DFT results

gallium phosphide, at a pressure of 2 GPa; PET-MAD-S 1.6 (machine-learned potential); volume per atom 19.7 Å³/atom; vs expt.: GaP (F-43m) at ambient pressure: volume = 20.24 Å³/atom (diffraction)
magnesium zinc oxide (MgZnO2) [P-6m2, hexagonal], biaxially strained by -2% in the (0001) plane; HSE06@PBE; calculated band gap E_g 3.22 eV; vs expt.: Mg0.5Zn0.5O (alloy): band gap = 4.5 eV (film, metastable solid solution)
calcium beryllium tungsten oxide (Ca3Be3W2O12) [Ia-3d, cubic]; r2SCAN, of the electrons alone, at long wavelengths; optical refractive index 2.047; linear birefringence 0.000
CaPdP [P-6m2]; PBEsol; E_f -1.05 eV/atom
scandium nitride (ScN6) [P63/m, hexagonal]; r2SCAN; volume per atom 14.6 Å³/atom
actinium chromium hydride (Ac2CrH6) [Fm-3m, cubic]; HSE06; calculated direct gap E_g^dir 1.00 eV
WS3 [Pm-3m], +1.2% biaxial strain in the (111) plane; PBEsol (remark: doubtful); lowest ω_opt(Γ) (< 0 if imaginary) 50.85 cm^-1
intermetallic OsAl12 [Im-3, cubic], (211) facet; r2SCAN; WF 4.15 eV
rubidium silver niobium sulfide (RbAg2NbS4) [P1, triclinic]; r2SCAN+rVV10; volume per atom 27.4 Å³/atom
iridium(III) selenide [R-3c, rhombohedral]; r2SCAN; calculated direct gap E_g^dir 0.94 eV
CaBiO2Br [I4mm]; DD-r2SCANH with spin-orbit coupling; calculated band gap E_g 3.85 eV
hexagonal LiO [P63/mmc], at 1.5 GPa; PET-MAD-S 1.6+D3(BJ) (machine-learned potential); mean κ_lat (T = 300 K) 10.11 W/(m·K); κ_lat ⊥ c at 300 K 11.26 W/(m·K); lattice thermal conductivity κ_L along c at 300 K 7.824 W/(m·K); orientation-averaged phonon thermal conductivity at 300 K for isotopically pure material 10.27 W/(m·K)
3R-tungsten diselenide; GFN1-xTB (tight binding) (remark: doubtful: it relaxed to a cell whose proportions differ from the given one's by over 8%); volume per atom 18.7 Å³/atom; vs expt.: WSe2 (P63/mmc): volume = 20.15 Å³/atom (diffraction)
alpha-LiAlO2 [R-3m]; PBE; calculated band gap E_g 6.42 eV
Sc2MgC [P-3m1]; r2SCAN; shear modulus μ 42 GPa; elastic modulus 104 GPa
LiSrGa3 [R-3m]; r2SCAN; E_f -0.51 eV/atom
manganese phosphorus triselenide [R-3, rhombohedral]; r2SCAN with spin-orbit coupling in second variation; r2SCAN orbital moment on the atom with the largest magnetic moment 0.009 μB
ZrCuHg2 [F-43m]; r2SCAN; near-Fermi-level density of states (DOS, window half-width ≈ 0.2 eV) 0.392 states/eV per atom; ⟨v_F⟩ 6.032 10⁵ m/s
La3SnC [Pm-3m]; r2SCAN; electron-phonon resistivity at 300 K 96.5 μΩ·cm
diyttrium carbide [R-3m, rhombohedral], at a pressure of 6 GPa; PW91; near-Fermi-level density of states (DOS, window half-width ≈ 0.2 eV) 0.917 states/eV per atom; ⟨v_F⟩ 2.310 10⁵ m/s
chromium iridium selenide (CrIrSe4) [P2/m, monoclinic]; r2SCAN; net magnetic moment μ 0.28 μB/atom
tantalum niobium nitride (Ta2NbN3) [R32, rhombohedral]; PBEsol; lowest ω_opt(Γ) (< 0 if imaginary) 220.8 cm^-1
silver lead gold oxide (AgPbAuO2) [C2/c, monoclinic]; r2SCAN+rVV10; density 10.43 g/cm³; energy relative to competing phases 47 meV/atom; E_coh per atom 3.77 eV/atom
intermetallic LaTh4Ni4 [Immm, orthorhombic]; r2SCAN; volume per atom 23.5 Å³/atom